First-principles data

crystal	symmetry	system	observed	theory	result
Li17Sr2	R-3m	element: Sr	-	a learned potential, harmonic, on a structure that the potential relaxed and DFT didn't	MLIP ratio of the top to the bottom of the first phonon gap (1 if gapless) 1.32; zero-point energy from a machine-learned potential 37.2 meV/atom; vibrational entropy at 298 K by a learned potential 562 J/(mol K); Sr phonon band center (MLIP) 67 cm-1; 1D u_rms (Sr, 298 K, ML potential) 0.165 Å
Bi₃PbF₂	No. 164	-	-	a learned potential, harmonic, at constant volume, on a structure that the potential relaxed and DFT didn't	constant-volume heat capacity CV at 298 K (MLIP, harmonic approximation) 144.6 J/(mol K)
In₂Ru₂LaB	No. 123	-	-	a learned potential, harmonic, at constant volume, on a structure that the potential relaxed and DFT didn't	constant-volume heat capacity CV at 298 K (MLIP, harmonic approximation) 134.4 J/(mol K)
Al₄SbP₃	No. 215	-	-	DFT (PBEsol)	direction-averaged CLTE at 300 K 3.440 ppm/°C; mode-averaged Grüneisen parameter at T = 300 K 0.496; isobaric heat capacity Cp at T = 300 K 170.88 J/(mol K); standard entropy at 298.15 K 194.88 J/(mol K)
half-Heusler MgLiSb	-	-	-	r²SCAN+rVV10, harmonic, at constant volume	harmonic vibrational heat capacity at 298 K calculated with r2SCAN 68.4 J/(mol K)
AlB2-type vanadium diboride (VB2)	-	-	linear thermal expansion coefficient = 7.6 10⁻⁶/K, heat capacity = 46.98 J/(mol K) (298 K), standard entropy = 30.12 J/(mol K) (298.15 K)	DFT (PBEsol)	direction-averaged CLTE at 300 K 5.401 ppm/°C; mode-averaged Grüneisen parameter at T = 300 K 1.470; isobaric heat capacity Cp at T = 300 K 45.63 J/(mol K); standard entropy at 298.15 K 30.78 J/(mol K)
Cu₂BaAs₂	No. 139	-	-	r²SCAN, harmonic	r2SCAN first phonon gap ω_top/ω_bottom (no gap = 1) 1.18; zero-point energy (r2SCAN) 22.6 meV/atom; entropy of lattice vibrations at 298 K at the r2SCAN level 208.0 J/(mol K)
Ni₃CsO₆	No. 148	double counting: following, kelvin: 600	-	PBEsol+DMFT at 600 K	magnetic-ion PDOS normalized to the total DOS at the poorer DMFT gap edge (0 when the gap is absent or determined by a wide band) 0.0 %; electronic heat capacity coefficient by DMFT 31 mJ/(mol K²)
ScNaRb₂F₆	No. 225	-	-	PET-MAD, harmonic (on a structure that the potential relaxed and DFT didn't)	MLIP ratio of the top to the bottom of the first phonon gap (1 if gapless) 1.22; zero-point energy from a machine-learned potential 39.4 meV/atom; vibrational entropy at 298 K by a learned potential 315 J/(mol K); constant-volume heat capacity CV at 298 K (MLIP, harmonic approximation) 223 J/(mol K)
Tc₂Zr	No. 227	-	-	PBEsol, harmonic, at constant volume	harmonic lattice specific heat at 298 K computed with the PBEsol functional 71.4 J/(mol K)
SrRuO₃ (monostrontium ruthenate)	No. 74	double counting: following, kelvin: 600	SrRuO3 (Pnma): band gap = 0 eV (a metal, no gap), Sommerfeld coefficient = 30 mJ/(mol K²) (from 1 to 7 K, by relaxation calorimetry, on a polycrystal)	PBEsol+DMFT at 600 K, paramagnetic	calculated paramagnetic-phase band gap from dynamical mean-field theory 0.0 eV; correlation-induced mass enhancement calculated with DMFT 2.6; electronic specific heat coefficient γ per formula unit from dynamical mean-field theory 37.4 mJ/(mol K²); largest long-time local moment (z component, paramagnetic DMFT) 1.2 Bohr magnetons; largest DMFT instantaneous on-site magnetic moment (z component) 1.85 Bohr magnetons
Ga₂PN	No. 115	-	-	DFT (PBEsol)	standard entropy at 298.15 K 90.00 J/(mol K)
Li₂K₂TeS	No. 74	-	-	PET-OMAD-S (machine-learned potential)	direction-averaged CLTE at 300 K 33.72 ppm/°C; mode-averaged Grüneisen parameter at T = 300 K 1.376; isobaric heat capacity Cp at T = 300 K 144.48 J/(mol K); standard entropy at 298.15 K 210.00 J/(mol K)
theta-CuAl₂	-	at 6 gigapascals	-	PET-OMAD-S (machine-learned potential)	standard entropy at 298.15 K 80.67 J/(mol K)
hexagonal tripotassium antimonide (K3Sb)	-	-	-	PET-OMAD-S (machine-learned potential)	standard entropy at 298.15 K 205.40 J/(mol K)
Cs₂HfF₆ (caesium hexafluorohafnate)	No. 225	-	-	r²SCAN, harmonic	r2SCAN first phonon gap ω_top/ω_bottom (no gap = 1) 1.32; zero-point energy (r2SCAN) 36.8 meV/atom; entropy of lattice vibrations at 298 K at the r2SCAN level 351.9 J/(mol K); harmonic vibrational heat capacity at 298 K calculated with r2SCAN 199.8 J/(mol K)